gamma-titanium aluminide in P4/mmm, biaxially strained by +3% in the (001) plane / r2SCAN / lowest Γ-point phonon frequency excluding acoustic modes (imaginary reported as negative) 282.1 cm-1 / phonon contribution to the basal-plane electrical resistivity at 300 K 16.98 μΩ cm / c-axis ρe-ph at 300 K 27.44 μΩ cm / electron-phonon coupling strength λ 0.424 / mean free path of electrons at 300 K 5.275 nm; vs measured: unstrained TiAl (phase not stated): resistivity 48.5 μΩ cm (fused sample)
AlB2-type titanium diboride in P6/mmm / PET-MAD-S 1.6 (machine-learned potential) / lowest Γ-point phonon frequency excluding acoustic modes (imaginary reported as negative) 492.5 cm-1
Cl6Cs2NaSb double perovskite in Fm-3m / PBEsol / lowest Γ-point phonon frequency excluding acoustic modes (imaginary reported as negative) -27.28 cm-1 / average ε∞ 3.243 / polarization-averaged long-wavelength refractive index 1.801 / birefringence (ne − no) 0.000
hexagonal MoN3Ta2 in P-6m2 / r2SCAN / lowest Γ-point phonon frequency excluding acoustic modes (imaginary reported as negative) 120.1 cm-1
tetragonal B2TiV in P4/mmm / PBEsol / lowest Γ-point phonon frequency excluding acoustic modes (imaginary reported as negative) 240.2 cm-1 / phonon contribution to the basal-plane electrical resistivity at 300 K 7.266 μΩ cm / c-axis ρe-ph at 300 K 7.430 μΩ cm / electron-phonon coupling strength λ 0.296 / mean free path of electrons at 300 K 12.38 nm
hexagonal C2WZr in P-6m2 / PET-OMat-S (machine-learned potential) / lowest Γ-point phonon frequency excluding acoustic modes (imaginary reported as negative) 138.9 cm-1
4H-zinc sulfide, initially P63mc / PBEsol / lowest Γ-point phonon frequency excluding acoustic modes (imaginary reported as negative) 56.82 cm-1 / phonon thermal conductivity perpendicular to the c-axis at 300 K 34.95 W m⁻¹ K⁻¹ / κL,c(300 K) 32.88 W m⁻¹ K⁻¹; vs measured: ZnS (wurtzite, P63mc): thermal conductivity 27 W/(m K) (in the basal plane); ZnS (zincblende, F-43m): thermal conductivity 26.5 W/(m K) (273 K)
zinc-blende aluminum arsenide, +1.5% (110) biaxial strain, out-of-plane dimension fixed / PBE / lowest Γ-point phonon frequency excluding acoustic modes (imaginary reported as negative) 331.6 cm-1
tetragonal AsB2Sb in P-4m2, biaxially strained by +2.4% in the (001) plane / PBE+D4 / lowest Γ-point phonon frequency excluding acoustic modes (imaginary reported as negative) 154.8 cm-1
L10 PdPt in P4/mmm, biaxially strained by -0.5% in the (001) plane / vdW-DF-C09 / lowest Γ-point phonon frequency excluding acoustic modes (imaginary reported as negative) 143.6 cm-1
tetragonal HfN4Zr3 in I4/mmm / MACE-MPA-0 (machine-learned potential) / lowest Γ-point phonon frequency excluding acoustic modes (imaginary reported as negative) 111.3 cm-1
D022 tantalum trialuminide, biaxially strained by -2.4% in the (110) plane / EAM (force field) / lowest Γ-point phonon frequency excluding acoustic modes (imaginary reported as negative) 117.3 cm-1
Al2AsSb in P-4m2, +2% biaxial strain in the (001) plane, other dimensions held / PET-OMat-S (machine-learned potential) / lowest Γ-point phonon frequency excluding acoustic modes (imaginary reported as negative) 82.08 cm-1
cubic boron arsenide, biaxially strained by -1.2% in the (111) plane / PBEsol / lowest Γ-point phonon frequency excluding acoustic modes (imaginary reported as negative) 701.4 cm-1 / direction-averaged lattice contribution to the thermal conductivity at 300 K 1217 W m⁻¹ K⁻¹ / phonon thermal conductivity perpendicular to the c-axis at 300 K 1222 W m⁻¹ K⁻¹ / κL,c(300 K) 1208 W m⁻¹ K⁻¹ / Tr(κL)/3 at 300 K with zero isotopic mass variance 1391 W m⁻¹ K⁻¹; vs measured: unstrained BAs (F-43m): thermal conductivity 1500 W/(m K) (295 K, nanosecond TDTR), thermal conductivity 1000 W/(m K); unstrained BAs (zincblende, F-43m): thermal conductivity 1160 W/(m K) (single crystal, 298 K, natural boron, highest of many spots, time-domain thermoreflectance)
cubic AlLi2Ti in Fm-3m / r2SCAN / lowest Γ-point phonon frequency excluding acoustic modes (imaginary reported as negative) 241.4 cm-1 / electron-phonon coupling strength λ 0.474 / mean free path of electrons at 300 K 3.140 nm
PtNiAl3 in P3m1 / PBEsol / lowest Γ-point phonon frequency excluding acoustic modes (imaginary reported as negative) 148.9 cm-1 / phonon contribution to the basal-plane electrical resistivity at 300 K 5.139 μΩ cm / c-axis ρe-ph at 300 K 7.852 μΩ cm / electron-phonon coupling strength λ 0.152 / mean free path of electrons at 300 K 28.95 nm